| Crystal | Space group | Case | experimental value | Functional | Result |
|---|---|---|---|---|---|
| cesium yttrium lutetium fluoride (CsYLuF<sub>7</sub>) | Amm2 | - | - | r²SCAN+D3(BJ) | static k value 7.5 |
| MgGeO<sub>3</sub> ilmenite | - | - | MgGeO3 (Pbca): optical gap = 5.68 eV (polycrystal, 295 K, diffuse reflectance) | DD-r²SCANH | calculated energy gap 7.55 eV |
| lanthanum rhodium tin germanide (La<sub>3</sub>RhSn<sub>3</sub>Ge<sub>2</sub>) | P-62m | - | - | DFT (r2SCAN) | λ<sub>dip</sub> (reflectance) 620 nm; reflectivity at the bottom of the spectral dip 49 % |
| La-Pd-Bi compound LaPd<sub>4</sub>Bi<sub>4</sub> | I4/m | - | - | r²SCAN+rVV10 | mean atoms-in-molecules (AIM) basin volume for La 21.8 Å³; mean atoms-in-molecules (AIM) basin volume for Pd 21.1 Å³; mean atoms-in-molecules (AIM) basin volume for Bi 29.4 Å³ |
| Ba4YSbO8 | Cmmm | - | - | r²SCAN shifted to the HSE06 gap | refractive index extrapolated to infinite wavelength 1.91; high-frequency dielectric constant ε<sub>∞</sub> 3.65; refractive index n (λ = 589 nm) 1.94; static electronic birefringence 0.036; 589 nm birefringence 0.038; Abbe's number 41 |
| tantalum cobalt carbide (Ta<sub>4</sub>CoC<sub>2</sub>) | Cmcm | - | - | DFT (r2SCAN) | B<sub>0</sub> 268 GPa |
| CuRe2(NH3)4O8 | P-1 | - | - | r²SCAN+rVV10 | m*<sub>h</sub> (∥ [01−1]) 2.8 m₀ |
| lanthanum gallium oxide (La<sub>4</sub>Ga<sub>2</sub>O<sub>9</sub>) | P2<sub>1</sub>/c | conduction-band electrons | - | r²SCAN + spin-orbit coupling | thermopower S with 1e+18 carriers/cm³ at 900 K -561 uV/K; thermopower S with 1e+19 carriers/cm³ at 900 K -364 uV/K; thermopower S with 1e+20 carriers/cm³ at 900 K -178 uV/K; thermopower S with 1e+21 carriers/cm³ at 900 K -25 uV/K |